Calculated properties

We ran r²SCAN on Al2B2P2O11 [#5] and found that its volume is 17.2 Å³ per atom.
When K4Y3U2S10 [#166] is calculated with r²SCAN (remark: the magnetic order is undecided), the highest magnetic moment on any atom is 2.25 μB, the net magnetization is 0.11 T, the absolute value of the spin polarization at E_F is 100 % and the lowest energy among non-FM spin configurations, referenced to FM is 0.0 meV per magnetic atom.
We ran LDA on B3 beryllium telluride and found that its B_0 is 65 GPa. When BeTe (F-43m) is measured, the bulk modulus is 66.8 GPa.
We ran r2SCAN+U on K2NiF5 [#36] and found that its volume is 16.3 Å³ per atom.
When ThSbN [#129] is calculated with r²SCAN, the ΔE_f is -1.48 eV per atom.
When L10 PdAu [P4/mmm] is calculated with GGA-PBEsol (remark: doubtful), the DOS within ~0.2 eV of E_F is 0.656 states/eV per atom.
We ran r²SCAN on Sb2Te2O11 [#15] and found that its density ρ is 6.50 g/cm3, its formation energy with respect to competing phases is 5 meV per atom and its cohesion energy is 3.88 eV per atom.
When Ba3W2O9 [R-3c] is calculated with r²SCAN, the density ρ is 7.36 g/cm3, the formation energy with respect to competing phases is 0 meV per atom and the cohesion energy is 6.32 eV per atom.
When wurtzite aluminium nitride (ε_biax = -2% in the (0001) plane) is calculated with GGA-PBEsol, the conduction-band effective mass is 0.31 m_0.
We ran r²SCAN on Zr2P2S [#164] and found that its calculated E_g^dir is 0.614 eV.
When Li5Nd3C2 [#123] (compare: mixture) is calculated with GGA-PBE (remark: 4f levels left out), the volume per atom (PBE) is 23.21 Å³ per atom and the formation energy ΔE_f at the Perdew–Burke–Ernzerhof level is -0.036 eV per atom.
When manganese(II) metavanadate [#139] is calculated with GGA-PBE, the density ρ is 1.66 g/cm3, the formation energy with respect to competing phases is -39 meV per atom and the cohesion energy is 5.92 eV per atom.
When BaNd2FeO5 [I4/mcm] is calculated with r2SCAN+U, the density ρ is 6.93 g/cm3 and the formation energy with respect to competing phases is 22 meV per atom.
We ran r²SCAN on Cu3MoO6 [P1] and found that its magnetization M is 0.00 μB/atom.
We ran GGA-PBEsol on ordered Sc0.5In0.5N [#166] and found that its conduction-band effective mass is 0.41 m_0.
We ran HSE06 on LiBeP [#186] and found that its calculated minimum direct energy gap is 2.59 eV.
When rhombohedral perovskite lanthanum manganese oxide is calculated with GGA-PBE, the volume is 12.2 Å³ per atom. Experimentally, it has a volume of 11.60 Å³/atom (diffraction).
When MgNiO2 [#123] is calculated with HSE06+D3, the highest magnetic moment on any atom is 1.66 μB, the net magnetization is 0.00 T and the lowest energy among non-FM spin configurations, referenced to FM is -136 meV per magnetic atom.
When MgCo3B2 [P6/mmm] is calculated with r²SCAN, the ΔE_f is -0.18 eV per atom.
We ran r²SCAN on KHgSb [#194] and found that its ΔE_f is -0.47 eV per atom.
We ran GGA-PBE on TiIrGa [#62] and found that its signed spin polarisation of the current (majority +, minority −) is 0.0 %.
When α-Ta2C [P-3m1] (at 6 GPa) is calculated with GGA-PBEsol, the relative volume change is -2.075 %.
When Y4Cu3Ga2Ge3 [P-6m2] is calculated with GGA-PBE, the density ρ is 6.25 g/cm3, the formation energy with respect to competing phases is 62 meV per atom, the cohesion energy is 4.28 eV per atom and the DOS at E_F is 0.53 per eV per atom.
We ran VASP (PBE, rigid bands) on CN/Si3/CH3 under 2.5% compressive strain at an electron density of 1.2×10¹³ cm⁻² and found that its ΔE_g (Stark) is -14 meV, its gate voltage is -2.23 V and its capacitance equivalent thickness is 1.76 nm.
When Ni4MnO5 [C2/c] is calculated with r2SCAN+U, the density ρ is 6.48 g/cm3 and the formation energy with respect to competing phases is 8 meV per atom.
When Ta2MoN3 [#187] is calculated with GGA-PBEsol, the density ρ is 13.30 g/cm3, the nearest-neighbor distance averaged over all atoms is 2.196 Å, the lattice parameter along the a axis is 2.908 Å, the c is 8.525 Å and the mean distance between the tantalum site and the 6 closest atoms is 2.204 Å.
When γ-titanium monoaluminide [#123] is calculated with EAM (force field), the lowest ω_opt(Γ) (< 0 if imaginary) is 272.3 1/cm.
When CaAuP [F-43m] is calculated with LDA, the ΔE_f is -0.69 eV per atom.
When Rb2KMoF6 [#225] is calculated with r²SCAN (remark: the magnetic order is undecided), the magnetization M is 0.30 μB/atom.
We ran PW91 on AuCd-type MoPt and found that its ΔE_f is -0.33 eV per atom.
When Ba(OH)2·H2O [#8] is calculated with r2SCAN+rVV10, the ΔE_f is -1.63 eV per atom. As measured, Ba(OH)2(H2O) (phase not stated) has a formation enthalpy of -299 kcal/mol (298 K).
When Ti2MoCd [#123] is calculated with PBEsol with the coupling to phonons, the γ is 11.26 mJ/(mol K²).